Simulation summary

Task: estimate the HSEsol result for InAl2P2As (space group #156).
Answer: theoretical minimum vertical band gap 1.855 eV

Task: estimate the HSE result for elpasolite Cs2NaYF6 (space group Fm-3m).
Answer: theoretical minimum vertical band gap 9.370 eV

Q: What does PBE+D3 give for the (10-10) wurtzite gallium nitride surface (8.4 Å film)?
A: The theoretical minimum vertical band gap is 1.638 eV.
Experiment gives bulk GaN (P63mc) a band gap of 3.42 eV (direct).

Task: estimate the GW (G₀W₀@LDA) result for antifluorite lithium oxide (at 4 GPa).
Answer: theoretical minimum vertical band gap 8.718 eV

Task: estimate the HSEsol result for a sheet of ZrS2 (zirconium disulfide) (two layers, parallel, S over S).
Answer: theoretical minimum vertical band gap 2.511 eV

Q: What does GGA-PBEsol give for a sheet of TaRhS4?
A: The theoretical minimum vertical band gap is 0.355 eV.

Task: estimate the HSE06@PBE result for defect chalcopyrite zinc gallium selenide.
Answer: theoretical minimum vertical band gap 2.412 eV
Measurements on it find a band gap of 2.2 eV (defect chalcopyrite, 298 K, approximate).

Q: What does GGA-PBE give for K2PtC2 (space group P-3m1)?
A: The theoretical minimum vertical band gap is 0.994 eV.

Task: estimate the GGA-PBE result for wurtzite BeO (space group P63mc).
Answer: theoretical minimum vertical band gap 7.644 eV
Experimentally, it has a band gap of 10.6 eV (wurtzite).

Q: What does HSE give for zinc-blende ZnSe (space group F-43m)?
A: The theoretical minimum vertical band gap is 2.513 eV.
In experiments on it, the band gap is 2.58 eV (298 K).

Task: estimate the HSEsol result for gamma-CuBr (space group F-43m) (-1% biaxial strain in the (111) plane).
Answer: theoretical minimum vertical band gap 2.017 eV
In the lab, unstrained CuBr (cubic, F-43m) shows a band gap of 2.94 eV (300 K, direct).

Q: What does PBE0 give for wurtzite indium nitride (space group #186)?
A: The theoretical minimum vertical band gap is 1.267 eV.
Measurements on InN (P63mc) find a band gap of 0.7 eV (photoluminescence).

Task: estimate the GW (G₀W₀@LDA) result for cubic K3Sb (space group Fm-3m).
Answer: theoretical minimum vertical band gap 1.247 eV
Measurements on K3Sb (Fm-3m) find a band gap of 1.4 eV (cubic, p-type).

Task: estimate the HSE06@PBE result for argutite (germanium dioxide) (-0.75% biaxial strain in the (001) plane).
Answer: theoretical minimum vertical band gap 3.490 eV
As measured, unstrained GeO2 (rutile, P42/mnm) has a band gap of 4.6 eV (single crystal, spectroscopic ellipsometry).

Task: estimate the GGA-PBEsol result for SrGaSnH (space group P3m1).
Answer: theoretical minimum vertical band gap 0.593 eV

Task: estimate the GGA-PBE result for ordered Ga0.5Al0.5Sb (space group #8) (+2.4% uniaxial strain along [100]).
Answer: theoretical minimum vertical band gap 0.621 eV

Task: estimate the GGA-PBEsol result for the (11-20) surface of Al5As4Sb (space group R3m) (6.1 Å film) (remark: doubtful: the gap is so narrow that the bands may be crossed or inverted).
Answer: theoretical minimum vertical band gap 0.041 eV

Q: What does B3LYP give for Li2BiAsF12 (space group P-1) (+1.6% biaxial strain in the (001) plane)?
A: The theoretical minimum vertical band gap is 4.971 eV.

Task: estimate the GGA-PBE result for CsLiH2O2 (space group #6).
Answer: theoretical minimum vertical band gap 3.115 eV

Q: What does GW (G₀W₀@PBE) give for Sr2SnTiO6 (space group #123) (started as P4/mmm)?
A: The theoretical minimum vertical band gap is 4.064 eV.

Task: estimate the WC result for vacancy-ordered double perovskite rubidium hexabromostannate (space group #225) (+3% biaxial strain in the (110) plane, other dimensions held).
Answer: theoretical minimum vertical band gap 1.207 eV

Q: What does GGA-PBEsol give for a sheet of Sb2S3 (antimony trisulfide)?
A: The theoretical minimum vertical band gap is 0.954 eV.

Task: estimate the GGA-PBE result for InGa4AlP6 (space group #156).
Answer: theoretical minimum vertical band gap 0.937 eV

Task: estimate the GGA-PBE result for CaMg2As2 (space group P-3m1).
Answer: theoretical minimum vertical band gap 1.535 eV